Task: estimate the PET-OMAD-S (machine-learned potential) result for AlGaSb2 in Pmm2.
Answer: bulk modulus 48 GPa

Q: What does r2SCAN+rVV10 give for Ba2SiS4 in Ama2?
A: The bulk modulus is 37 GPa.

Q: What does r²SCAN give for GaY4N3 in P6_3/mmc?
A: The bulk modulus is 123 GPa.

Task: estimate the MACE-MPA-0 (machine-learned potential) result for NbCa2N3 in Cmc2_1.
Answer: bulk modulus 88 GPa

Q: What does r²SCAN give for Ba6IrPt in R-3?
A: The bulk modulus is 15 GPa.

Q: What does r²SCAN give for UHfN2 in P4/mmm?
A: The bulk modulus is 261 GPa.

Task: estimate the r2SCAN+rVV10 result for C7H7NO3S in P-1.
Answer: bulk modulus 15 GPa

Task: estimate the r²SCAN result for GaAuY in P6_3/mmc.
Answer: bulk modulus 96 GPa

Task: estimate the r²SCAN result for AgTi5 in Cmmm.
Answer: bulk modulus 114 GPa

Task: estimate the GGA-PBEsol result for Sr2Ba2AsSbI2 in P2/m.
Answer: bulk modulus 25 GPa

Q: What does r²SCAN give for Y5CN4 in I4/mmm?
A: The bulk modulus is 158 GPa.

Q: What does GGA-PBEsol give for Ti8Cd4N7 in P-3m1?
A: The bulk modulus is 170 GPa.

Q: What does PET-MAD-S 1.6 (machine-learned potential) give for Al2CaB2O7 in R32?
A: The bulk modulus is 104 GPa.

Task: estimate the r2SCAN+rVV10 result for ZnMgCaP2 in P3m1.
Answer: bulk modulus 69 GPa

Task: estimate the r²SCAN result for Al6Mn2Cr6ZrY3C6 in Cm.
Answer: bulk modulus 125 GPa

Task: estimate the r2SCAN+U result for Mn2LiO4 in P-4m2.
Answer: bulk modulus 126 GPa
When Mn2LiO4 (cubic spinel, Fd-3m) is measured, the bulk modulus is 119 GPa (powder, 300 K, high-pressure synchrotron XRD).

Task: estimate the r²SCAN result for Ti2Rh6B in Fm-3m.
Answer: bulk modulus 251 GPa

Q: What does r²SCAN give for Sn4Co2Mg in R-3m?
A: The bulk modulus is 83 GPa.

Q: What does r2SCAN+rVV10 give for Al7Ca6O16 in I-43d?
A: The bulk modulus is 107 GPa.

Q: What does r²SCAN give for Cu4BaAs3 in P4/mmm?
A: The bulk modulus is 73 GPa.

Q: What does r²SCAN give for Ga4Pt3MgCa2 in P-4m2?
A: The bulk modulus is 95 GPa.

Q: What does SCAN give for otavite (CdCO3) in R-3c?
A: The bulk modulus is 107 GPa.
As measured, it has a bulk modulus of 97 GPa.

Task: estimate the r²SCAN result for Zr2CuS4 in Fd-3m.
Answer: bulk modulus 95 GPa

Q: What does GGA-PBEsol give for stannite HgCu2GeTe4?
A: The bulk modulus is 54 GPa.

Task: estimate the SevenNet-l3i5 (machine-learned potential) result for Bi2Au2K3Cs in Pm (remark: doubtful: it relaxed to a cell whose proportions differ from the given one's by over 8%).
Answer: bulk modulus 12 GPa

Task: estimate the HSE result for CoLiNaS2 in Cm.
Answer: bulk modulus 43 GPa

Task: estimate the r²SCAN result for LiInP2O7 in P21.
Answer: bulk modulus 61 GPa

Task: estimate the r²SCAN result for GaMgSc2 in Fm-3m.
Answer: bulk modulus 69 GPa

Task: estimate the GGA-PBEsol result for Cu2MgSiS2Se2 in C2.
Answer: bulk modulus 76 GPa

Task: estimate the r²SCAN result for Al2NiSc6 in P-62m.
Answer: bulk modulus 74 GPa

Q: What does r2SCAN+rVV10 give for GaY6Sb2 in P-62m?
A: The bulk modulus is 65 GPa.

Task: estimate the r²SCAN result for BaAg6Se4 in I4/mmm.
Answer: bulk modulus 57 GPa